DFT results

- BaLa5Te8 (I-4), (1 0 0) face, Te-terminated, with 2 La beneath: r²SCAN+rVV10 vacuum work function 2.94 eV
- PtS2O6F2 (P-3): r²SCAN+rVV10 magnitude of the spin contribution to the platinum magnetic moment in the presence of SOC 1.29 Bohr magnetons, total spin moment (SOC included) 1.93 μB per formula unit
- chalcopyrite AgGaS2 (I-42d): r²SCAN+rVV10 effective isotropic shear modulus μ 18.2 GPa, Young's modulus of a randomly oriented polycrystal 50.4 GPa, ν (polycrystalline) 0.383, elastic modulus C11 93.3 GPa, elastic modulus C12 64.4 GPa, elastic modulus C13 63.2 GPa; vs expt.: shear modulus = 19 GPa, Young's modulus = 52 GPa, Poisson's ratio = 0.37, C11 = 87.9 GPa (tetragonal, single crystal, 298 K), C12 = 58.4 GPa (tetragonal, single crystal, 298 K), C13 = 59.6 GPa (average of published measurements)
- SrHfO3 (Pnma), neutral O vacancy, Wyckoff 4c, x = 0.48, y = 0.25, z = 0.57, oxygen-rich: r2SCAN unrelaxed E_form 7.20 eV, change in net magnetisation 0.0 Bohr magnetons
- La3In2Ge (P-3m1), (10-10) face, 18.6 Å thick: PBEsol average DOS within approximately ±0.2 eV of the Fermi level 0.769 states/eV per atom
- Ni2Pt9Au (P4/mmm): r2SCAN average volume per atom 14.8 Å³/atom
- Ba2ZnSi (P2_1/m): r2SCAN density of electronic states at ε_F 0.30 per eV per atom
- K2MnZr2S6 (C2/m): r²SCAN+rVV10 K 3p electron count per atom (filled states) 6.0, centre of gravity of the occupied K 3p states with respect to the top of the valence band -13.71 eV, Mn 3d electron count per atom (filled states) 5.3, centre of gravity of the occupied Mn 3d states with respect to the top of the valence band -2.53 eV, Zr 4d electron count per atom (filled states) 2.6, S 3p electron count per atom (filled states) 4.9
- Na4Co3PaO8 (C2/m): r²SCAN+U m*_DOS (electrons) 13 m_e, 300 K effective density of conduction-band states N_C 1.2e+21 per cm³, splitting between the lowest CB and the next like-spin CB 0.18 eV, energy separation to the opposite-spin conduction band minimum 1.89 eV, m_h* 1.3 m_e, density-of-states mass m_d* for holes 1.6 m_e
- Sn5GeSi3C (Cm), (001) plane strained biaxially by -4.5%, remaining dimensions unchanged: PET-OMat-S (machine-learned potential) (remark: without LO-TO splitting) highest phonon wavenumber at q = 0 (without LO–TO splitting) 564 cm^-1
- La2Pt2Sn (P4/mbm): r2SCAN mean La Bader volume 20.9 Å3, mean Pt Bader volume 26.4 Å3, mean Sn Bader volume 29.2 Å3
- NdBr3 (Cmcm), electrons: HSE06 S (900 K, doping 1e+18 cm⁻³) -641 μV K⁻¹, S (900 K, doping 1e+19 cm⁻³) -443 μV K⁻¹, S (900 K, doping 1e+20 cm⁻³) -250 μV K⁻¹, S (900 K, doping 1e+21 cm⁻³) -94 μV K⁻¹
- KSrTaS4 (P2_1/m): r²SCAN with spin–orbit coupling valence-band spin splitting 0.00 meV, linear-in-k valence-band spin-splitting parameter 0.00 eV Å, conduction-electron spin splitting 0.00 meV, SOC-induced spin-splitting parameter α (conduction band) 0.00 eV Å
- La4FeSn (Immm): r2SCAN magnitude of the spin contribution to the iron magnetic moment in the presence of SOC 2.24 Bohr magnetons, total spin moment (SOC included) 1.67 μB per formula unit
- RbAgMnCl4 (P21/m): r²SCAN+U+rVV10 zz component of the Mn electric-field-gradient tensor in its principal axis system 2.86 ×10²¹ V/m², Mn quadrupolar asymmetry parameter η_Q 0.91, magnitude of the Mn quadrupole coupling constant 22.8 MHz, highest NQR transition frequency for Mn 6.13 MHz
- Cs2Pb2Te2Se (C2/m): r²SCAN+rVV10 b-axis hole effective mass 0.34 m_e, effective mass of holes at 8° to the a-axis 0.97 m_e, valence-band hole effective mass at an angle of 8° to the reciprocal axis c* 2.2 m_e